Calculated properties

compound, space group, system, theory, remark, result, experiment
orthorhombic magnesium silicon nitride, "Pna21, #33", -, HSE06 hybrid DFT, -, theoretical smallest valence-to-conduction band gap at the same k-point 6.009 eV, "MgSiN2 (Pna21): smallest direct gap = 6.35 eV (film, optical transmittance)"
TlPb2Se3, "P-3m1, #164", -, r2SCAN+rVV10, -, volume 28.3 Å³/atom, -
SrMg2O3, "Immm, #71", "(011) face, terminated by a half-occupied layer of Sr over O", r2SCAN meta-GGA, -, depth of empty surface states below the conduction band minimum 1.13 eV; average surface stress (fxx + fyy)/2 (positive in tension) 1.0 N/m, -
pyrochlore bismuth stannate, -, holes, HSE06 with spin–orbit coupling, -, thermoelectric power at 600 K and a carrier density of 1e+18 cm⁻³ 835 uV/K; thermoelectric power at 600 K and a carrier density of 1e+19 cm⁻³ 637 uV/K; thermoelectric power at 600 K and a carrier density of 1e+20 cm⁻³ 438 uV/K; thermoelectric power at 600 K and a carrier density of 1e+21 cm⁻³ 236 uV/K, -
Cs2NaCmAt6, "Fm-3m, #225", -, r2SCAN+rVV10, -, "Cs 5p orbital occupancy per atom 6.0; centre of gravity of the occupied Cs 5p states with respect to the top of the valence band -8.01 eV; number of electrons in occupied 6d states per curium atom 1.9; ε_6d − E_VBM (Cm, occupied states) -2.58 eV; number of electrons in occupied 5f states per curium atom 7.2; ε_5f − E_VBM (Cm, occupied states) -2.80 eV", -
ScZr12In3, "P4/mmm, #123", -, r2SCAN meta-GGA, -, G 48.3 GPa; modulus of elasticity in tension 124 GPa; Poisson's ratio 0.28; density 6.81 g/cm3; inverse volume compressibility 94.3 GPa; A^U 0.72, -
Li3NiFe3O8, "R-3m, #166", -, r2SCAN+U, -, energy offset ΔE to the next same-spin valence band 0.00 eV, -
VAu5BeSb3, "P4/mmm, #123", -, r2SCAN+rVV10, the magnetic order is undecided, "max. atomic moment 2.12 μB; spontaneous magnetization 0.00 T; spin polarization ratio at the Fermi energy (absolute value) 0.00 %; lowest energy among non-FM spin configurations, referenced to FM -1 meV per magnetic atom", -
CaLaPd2Ge4, Amm2, -, r2SCAN meta-GGA, -, imaginary part of the interband dielectric function at 0.5 eV 54; imaginary part of the interband dielectric function at 0.75 eV 37; imaginary part of the interband dielectric function at 1 eV 23; imaginary part of the interband dielectric function at 1.25 eV 16; imaginary part of the interband dielectric function at 1.5 eV 13; imaginary part of the interband dielectric function at 2 eV 13, -
In6MoO12, "R-3, #148", Mn on the In site, r2SCAN with HSE06 band edges, further charges may be stable, (0/+1) thermodynamic transition level above the valence band edge 2.15 eV; (0/+1) thermodynamic transition level below the conduction band edge 1.52 eV, -
RhSn2, "I4/mcm, #140", -, the RPA on formation and cohesion (on r2SCAN's orbitals), -, RPA cohesive energy 4.56 eV/atom, -
SrCa5Se6, C2/m, -, r2SCAN+rVV10, -, rms displacement of Sr along the a axis at 298 K 0.091 angstrom; rms vibrational amplitude of Sr in the b direction at 298 K 0.091 angstrom; rms displacement of Sr along c at 298 K 0.091 angstrom; rms displacement of Ca along the a axis at 298 K 0.097 angstrom; rms vibrational amplitude of Ca in the b direction at 298 K 0.097 angstrom; rms displacement of Ca along c at 298 K 0.097 angstrom, -